EAM (force field) gives dhcp Au an elastic constant C44 of 22.45 GPa, a ν (Hill average) of 0.420, a longitudinal wave velocity of the polycrystalline aggregate of 3.254 km/s, an aggregate shear-wave velocity V_S of 1.206 km/s and a Debye temperature from elastic constants of 158.5 K. Experimentally, Au (Fm-3m) has a longitudinal speed of sound of 3.24 km/s (approximate) and a Debye temperature of 170 K (approximate). Experimentally, Au (phase not stated) has a Poisson's ratio of 0.42 (form not known) and a transverse speed of sound of 1.2 km/s (293 K, isotropic solid).
r²SCAN gives Sn2PdRhSc (P3m1) a ρ of 8.28 g/cm^3, a cohesive energy of 4.72 eV per atom and a density of states at the Fermi energy of 0.246 per eV per atom.
r²SCAN+rVV10 predicts that AuBa2Sb2Cl (Pm) has a volume per atom of 32.2 Å3/atom.
LAK gives CsNa2P (P-6m2) a formation energy per atom of -0.30 eV per atom.
r²SCAN+rVV10 predicts that GeSiAs2Se2 (Pnna) has a calculated VBM–CBM gap of 1.85 eV.
r²SCAN predicts that Ga3Na4N3 (P3m1) has a net spin moment of 0.03 Bohr magnetons per atom.
HSE06@PBE gives famatinite-type In0.25Ga0.75P a calculated VBM–CBM gap of 2.20 eV.
PBE gives HoPb2SI5 (P-3m1) a formation energy per atom of -1.04 eV per atom.
r²SCAN+D3(BJ) predicts that a two-dimensional (2D) nanosheet of Si3GeC2O4 (C2) (1 layer thick) has a cleaving energy of 0.44 J/m2.
r²SCAN predicts that perovskite CrLuO3 has a ρ of 8.62 g/cm^3, a signed distance to the hull of all other phases (positive above) of -32 meV per atom and a cohesive energy of 6.45 eV per atom.
PBE predicts that IrTa3B4 (Pmmm) has a ρ of 14.69 g/cm^3, a signed distance to the hull of all other phases (positive above) of 48 meV per atom, a cohesive energy of 7.78 eV per atom and a density of states at the Fermi energy of 0.51 per eV per atom.
r²SCAN predicts that Co2Hf (Fd-3m) (at 12 gigapascals) has a lowest zone-center optical phonon frequency (negative if imaginary) of 124.1 cm⁻¹.
r²SCAN gives β-cristobalite SiO2 (I-42d) a volume per atom of 15.0 Å3/atom. When SiO2 (P3221) is measured, the volume is 12.57 Å³/atom (diffraction).
r²SCAN+U gives BeMnB2O6 (R-3) a ρ of 3.94 g/cm^3.
LDA gives half-Heusler BiCoZr a volume per atom of 18.8 Å3/atom.
r²SCAN gives Au5RhLa3 (Amm2) a net spin moment of 0.00 Bohr magnetons per atom.
r²SCAN+U predicts that Ba2FeO3 (Immm) has a ρ of 5.96 g/cm^3 and a signed distance to the hull of all other phases (positive above) of 13 meV per atom.
r²SCAN+rVV10 gives a two-dimensional (2D) nanosheet of InSe (bilayer, one layer rotated by 180°, Se directly above In) a bilayer binding energy of 0.234 J/m2.
HSE06 predicts that Au2Bi4O9 (P-421c) has a calculated VBM–CBM gap of 2.10 eV.
r²SCAN+U predicts that WCl3 (R-3) has a ρ of 4.68 g/cm^3.
LDA gives RuMoSi (F-43m) a lowest zone-center optical phonon frequency (negative if imaginary) of 235.3 cm⁻¹.
r²SCAN predicts that SnSe (P63mc) has a formation energy per atom of -0.39 eV per atom. In experiments on SnSe (SOL-B), the formation enthalpy is -22.6 kcal/mol (298 K).
PBEsol gives Heusler InNi2Zr (remark: without LO-TO splitting) an ω_max(Γ) of 202 cm⁻¹.
r²SCAN predicts that rock-salt BaSe (Fm-3m) has a ρ of 4.89 g/cm^3 and a cohesive energy of 4.67 eV per atom. In the lab, it shows a density of 5.02 g/cm³ (cubic, 298 K) and a cohesive energy of 191 kcal/mol (298 K).